At the HSE06 level, AgBIF4 (#12) shows a calculated bandgap of 0.84 eV.

At the HSE06 level, HgCN2 (#14) (under biaxial strain of +3% in the (010) plane) shows a calculated bandgap of 3.34 eV.

At the HSE12 level, AgCuAl4 (#166) shows a calculated bandgap of 0.00 eV.

At the HSE06 level, RuTeSe (#10) shows a calculated bandgap of 0.51 eV.

According to HSE06, NiScTeO6 (P42nm) has a calculated bandgap of 1.86 eV.

According to HSE06, SrZrF6 (#67) has a calculated bandgap of 8.72 eV.

According to HSE06, Ac2NSBr (#12) has a calculated bandgap of 2.11 eV.

According to r2SCAN, SrCa2Au6 (#71) has a calculated bandgap of 0.00 eV.

At the N12 level, SrIn4As2 (C2/m) shows a calculated bandgap of 0.00 eV.

At the r2SCAN+rVV10 level, K4Ce3AcSe8 (#166) shows a calculated bandgap of 0.98 eV.

According to r2SCAN, MgSc2S3 (Pnma) has a calculated bandgap of 0.00 eV.

Measurements on BS (R-3m) find a band gap of 3.1 eV (rhombohedral layered r-BS, powder, 300 K, UV-visible absorption spectroscopy). According to HSE06, rhombohedral BS has a calculated bandgap of 2.95 eV.